Computed values

formula	symmetry	case	measured	functional	remark	result
RbZn$_2$(BO$_3$)Cl$_2$	R32	-	-	DFT-r2SCAN	-	bulk-to-shear modulus ratio 2.46; speed of longitudinal sound waves 4.27 km/s; transverse wave speed c$_T$ 2.19 km/s; mean sound velocity v$_m$ 2.45 km/s; Debye temperature θ$_D$ 262 K; lower limit of lattice thermal conductivity 0.62 W m⁻¹ K⁻¹
ScGaN$_2$	P4/nmm	-	-	MS-PBEl	-	computed minimum vertical band gap 0.818 eV
Cu$_2$ZrTeS$_2$	C2/m	-	-	r2SCAN with spin–orbit coupling	The undoped crystal's own electrons and holes change the coefficient by 10 μV/K or more up to 10¹⁹ per cm³ at 600 K and up to 10¹⁹ at 900 K, and the second set's often at heavier doping and lower temperature too. Those values hang on the gap, and on giving electrons and holes the same relaxation time. r2SCAN usually makes a gap too narrow. HSE06 gives these bands a gap of 0.65 eV	intrinsic S at T = 300 K along the principal axis with the smallest σ -394 μV/K; intrinsic S at T = 600 K along the principal axis with the smallest σ -288 μV/K; intrinsic S at T = 900 K along the principal axis with the smallest σ -232 μV/K
2H-SnS$_2$	P$\bar{3}$m1	-	band gap = 2.25 eV (2H polytype, hexagonal layered, single crystal, 300 K, FTIR optical absorption)	r2SCAN+rVV10	-	computed band gap E$_g$ 1.73 eV
Ru$_2$NbSi	P4/mmm	-	-	DFT-r2SCAN	-	occupation n_4d per Ru atom 7.4; E$_F$-referenced center of mass of the occupied Ru 4d partial DOS -3.04 eV; occupation n_4d per Nb atom 4.0; E$_F$-referenced center of mass of the occupied Nb 4d partial DOS -2.74 eV; occupation n_3p per Si atom 2.6; E$_F$-referenced center of mass of the occupied Si 3p partial DOS -4.94 eV
ZnHgO$_2$	C2/c	-	-	DFT-r2SCAN	-	lowest optical phonon frequency at Γ (imaginary shown as negative) 39.36 1/cm
α-SnS	Pnma	-1.5% biaxial strain in the (001) plane	unstrained SnS (Pnma): volume = 24.31 Å³/atom (diffraction)	DFT-HSE06	-	volume 25.1 A^3/atom
LaMnSiN	P4/nmm	-3.6% uniaxial strain along [001]	-	DFT-HSE06	-	computed band gap E$_g$ 0.00 eV
Li2Ru2Ge2B	I4/mmm	-	-	DFT-r2SCAN	-	computed band gap E$_g$ 0.00 eV
Tm$_2$CrS$_4$	Pca2$_1$	-	-	DFT-r2SCAN	-	heat of formation -1.95 eV atom⁻¹
YSc5Zn4	P4/mmm	-	-	DFT-r2SCAN	-	reflectance (λ = 450 nm) 47 %; reflectance (λ = 550 nm) 47 %; reflectance (λ = 633 nm) 50 %; reflectance (λ = 650 nm) 50 %
Y$_2$PdPt$_3$Ga$_4$	P$\bar{4}$m2	-	-	DFT-r2SCAN	-	reflectance (λ = 450 nm) 48 %; reflectance (λ = 550 nm) 52 %; reflectance (λ = 633 nm) 63 %; reflectance (λ = 650 nm) 64 %
Zr6AuSn	Pm-3	-	-	DFT (LDA)	-	volume 20.3 A^3/atom
NiPt2Zn4	R-3m	-	-	DFT-r2SCAN	-	interband contribution to ε$_2$ at 3 eV 10; interband contribution to ε$_2$ at 5 eV 5.7
Nb$_5$Ru$_3$	P4/mmm	(110) surface, 4.5 Å film	-	r2SCAN+SOC	-	density of states N(E) averaged over approximately E$_F$ ± 0.2 eV 1.156 states/eV per atom
Rh$_2$MnSi	P4/mmm	-	-	r2SCAN with spin–orbit coupling	-	MCA constant 0.58 MJ/m³; magnetic anisotropy ΔE 0.19 meV per magnetic atom